First-principles data

InPtV$_6$ (space group Pm$\bar{3}$, No. 200)
functional: PBEsol+DMFT
Sommerfeld coefficient: 47.184 mJ/(mol K²)

IrCo8 (space group I4/mmm), at 12 GPa
functional: PBEsol+DMFT
Sommerfeld coefficient: 72.486 mJ/(mol K²)

Sn$_4$AuCo (space group P4/mmm, No. 123)
functional: PBEsol+DMFT
Sommerfeld coefficient: 7.674 mJ/(mol K²)

MoAlSb (space group I4mm), (100) surface, 5.2 Å film
functional: PBEsol+DMFT
Sommerfeld coefficient: 8.982 mJ/(mol K²)

D022 Pd$_3$Nb
functional: PBEsol+DMFT
Sommerfeld coefficient: 5.480 mJ/(mol K²)

In$_2$AlCo$_4$Ge (space group Pmmm, No. 47)
functional: PBEsol+DMFT
Sommerfeld coefficient: 49.248 mJ/(mol K²)

Ga$_2$NiHf$_6$ (space group P$\bar{6}$2m, No. 189), -0.5% uniaxial strain along [0001]
functional: PBEsol+DMFT
Sommerfeld coefficient: 23.112 mJ/(mol K²)

Co2Pt2Ni3 (space group Cm)
functional: PBEsol+DMFT
Sommerfeld coefficient: 123.55 mJ/(mol K²)

PtNi$_3$Pd$_8$Co$_4$ (space group R3m, No. 160)
functional: PBEsol+DMFT
Sommerfeld coefficient: 337.8 mJ/(mol K²)

AuRhSr$_2$C (space group P4/mmm, No. 123)
functional: PBEsol+DMFT
Sommerfeld coefficient: 3.520 mJ/(mol K²)

MoV$_5$Si$_2$ (space group P$\bar{4}$m2, No. 115)
functional: PBEsol+DMFT
Sommerfeld coefficient: 36.408 mJ/(mol K²)

Ga$_3$NiCo$_2$ (space group P4/mmm, No. 123), (110)-oriented surface, 7.9 Å film
functional: PBEsol+DMFT
Sommerfeld coefficient: 22.806 mJ/(mol K²)

Mg4Co (space group I4/m)
functional: PBEsol+DMFT
Sommerfeld coefficient: 6.155 mJ/(mol K²)

In2Ru (space group P4/mmm)
functional: PBEsol+DMFT
Sommerfeld coefficient: 3.465 mJ/(mol K²)

SrNbO3 (space group R-3c)
functional: PBEsol+DMFT
Sommerfeld coefficient: 4.220 mJ/(mol K²)

FeB-type titanium monosilicide (TiSi) (space group Pnma, No. 62)
functional: PBEsol+DMFT
Sommerfeld coefficient: 1.336 mJ/(mol K²)

CuAlCo$_5$ (space group I4mm, No. 107), +0.8% biaxial strain in the (001) plane
functional: PBEsol+DMFT
Sommerfeld coefficient: 79.03 mJ/(mol K²)

Al$_5$Pt$_2$Ti (space group I4/mmm, No. 139)
functional: PBEsol+DMFT
Sommerfeld coefficient: 7.096 mJ/(mol K²)

Co$_3$FeV$_2$ (space group C2, No. 5)
functional: PBEsol+DMFT
Sommerfeld coefficient: 46.998 mJ/(mol K²)

AuPd$_2$Ta (space group I4/mmm, No. 139)
functional: PBEsol+DMFT
Sommerfeld coefficient: 6.468 mJ/(mol K²)

cobalt monosilicide (CoSi) (space group Immm, No. 71), +3.38% shear strain between [010] and [001]
functional: PBEsol+DMFT
Sommerfeld coefficient: 3.992 mJ/(mol K²)
lab value: CoSi (P213): Sommerfeld coefficient 1 mJ/(mol K²) (at a low temperature, from the heat capacity, on a single crystal)

GaZnTiZr (space group I$\bar{4}$m2, No. 119), -2.4% biaxial strain in the (001) plane
functional: PBEsol+DMFT
Sommerfeld coefficient: 8.956 mJ/(mol K²)

In$_3$Pd$_2$Ni (space group P3m1, No. 156)
functional: PBEsol+DMFT
Sommerfeld coefficient: 7.860 mJ/(mol K²)

NiCaSiGe$_2$ (space group I4mm, No. 107)
functional: PBEsol+DMFT
Sommerfeld coefficient: 4.110 mJ/(mol K²)